PBEsol against the same mixture predicts that LiBPO4F [P2_1] (compare: mixture) has a PBEsol energy relative to the mixture of competing phases of 15 meV per atom.
PBE predicts that Rh3Ge [Pm-3m] has a frequency of the lowest Γ-point optical mode (negative values denote imaginary frequencies) of 103.9 cm^-1.
LDA gives Sn2AgPd [P-3m1] (same cell size and shape as PdNiSn2) an electronic DOS in a window of about ±0.2 eV centered on the Fermi energy of 0.296 states/eV per atom and a Fermi velocity averaged over the Fermi surface of 11.13 10⁵ m/s.
PBEsol predicts that ordered Mg0.5Hg0.5Se [R3m] (-2% biaxial strain parallel to (10-10)) has a strain energy of 4.513 meV per atom and a mean in-plane normal stress in the tension-positive convention of -1.203 GPa.
PET-OMat-S (machine-learned potential) predicts that ZrSc2BaO6 [P4/mmm] has a frequency of the lowest Γ-point optical mode (negative values denote imaginary frequencies) of -282.6 cm^-1.
r²SCAN+rVV10 predicts that AuAgCs2 [R-3m] has a net magnetization of 0.00 Bohr magnetons per atom.
LDA predicts that IrCu [P4/mmm] (on the lattice of AlCu) has a calculated band gap of 0.00 eV.
r²SCAN+rVV10 gives NaGaO2 [Pna21] a net magnetization of 0.00 Bohr magnetons per atom.
r²SCAN predicts that AlN [F-43m] has a net magnetization of 0.00 Bohr magnetons per atom.
r²SCAN+U predicts that VMgO2 [P4/mmm] has a mean atomic volume of 9.8 Å³/atom.
PBE gives Li2SiO3 [C2/c] a net magnetization of 0.00 Bohr magnetons per atom.
r²SCAN+U+rVV10 fit to orders, mean field gives Rb2MnCl4 [I4/mmm] a mean-field T_N from exchange constants fitted to magnetic orderings of 123 K.
r²SCAN gives 2H-NbLiS2 a conduction-band density of states effective mass of 2.03 m_0, a lightest principal electron mass of 0.50 m_0, a heaviest principal electron mass of 0.72 m_0, an energy separation to the next conduction band at the CBM of 0.71 eV, a m*_DOS,h of 0.58 m_0 and a smallest principal effective mass of holes of 0.56 m_0.
PBEsol predicts that Al3CuSc2 [R-3m] has a net magnetization of 0.00 Bohr magnetons per atom.
PBE predicts that α-MoNa2O4 (+0.75% biaxial strain parallel to (111)) has a static dielectric constant ε0 of 6.8. In the lab, unstrained MoNa2O4 (Fd-3m) shows a static permittivity of 4.1 (ceramic, microwave, 13.394 GHz).
r²SCAN+rVV10 gives FeBr2·2H2O [C2/m] a mass density of 3.41 g cm⁻³, a formation energy with respect to competing phases of -22 meV per atom and an E_coh per atom of 3.51 eV atom⁻¹.
PBEsol predicts that cubic BP (under uniaxial strain of +1.5% in the [111] direction, other dimensions fixed) has a strain energy of 2.947 meV per atom and a uniaxial stress (+ tensile, − compressive) of 6.087 GPa.
PBEsol gives AlBNSb [R3m] a mean atomic volume of 14.4 Å³/atom.
r²SCAN gives Co2TiSi [Fm-3m] (no spin) a mass density of 7.04 g cm⁻³, an E_coh per atom of 5.22 eV atom⁻¹ and a DOS at the Fermi level of 1.32 per eV per atom.
r²SCAN, with polar phonons by Feynman's polaron gives CaLiN [P4_2/mmc] a mp* (large electron polaron) of 0.362 m_0.
r²SCAN predicts that Ni12RaB6(111) surface [Cmc2_1] (spin polarization neglected) has a surface formation energy of 1.91 J m⁻².
r²SCAN+rVV10 predicts that NaCl-type DyS (remark: 4f moments left out) has a net magnetization of 0.00 Bohr magnetons per atom.
an optimally tuned hybrid with spin-orbit coupling predicts that LiYSe2 [R-3m] has a calculated band gap of 2.79 eV.
PBEsol with the coupling to phonons predicts that BeCaSi [P-6m2] has a Sommerfeld coefficient of 3.87 mJ/(mol K²).
PET-OMAD-S (machine-learned potential) gives B2AlP2Sb [P3m1] a C44 of 56.70 GPa, a polycrystalline Poisson's ratio ν (Hill average) of 0.255, a HV (empirical estimate) of 9.309 GPa, a speed of sound (longitudinal, polycrystalline) of 6.938 km s⁻¹, an isotropic aggregate VS of 3.978 km s⁻¹ and a θD from elastic constants of 516.8 K.
r²SCAN+U gives AlCrB2O6 [R-3] a mass density of 3.94 g cm⁻³ and a formation energy with respect to competing phases of 0 meV per atom.
PBE+D3(BJ) predicts that a sheet of TiSnS2Se2 [Pm] (2 layers) has an energy of cleavage of 0.40 J m⁻².
phonons alone in PBEsol, at 300 K predicts that GaRuTcW [F-43m] has an electron MFP at 300 K of 12.5 nm.
r²SCAN predicts that InZr6Sc2 [P-6m2] has a mean atomic volume of 23.1 Å³/atom.
r²SCAN, from the Fermi surface predicts that SnRuPa [F-43m] has a mean intraband plasma frequency of 2.97 eV.
r²SCAN gives VTl2O2F3 [Cm] a calculated direct gap Eg^dir of 2.92 eV.
rev-vdW-DF2 predicts that LuOBr [P4/nmm] has a mean atomic volume of 19.7 Å³/atom. In the lab, LuOBr (P4/nmm) shows a volume of 19.73 Å³/atom (293 K, diffraction).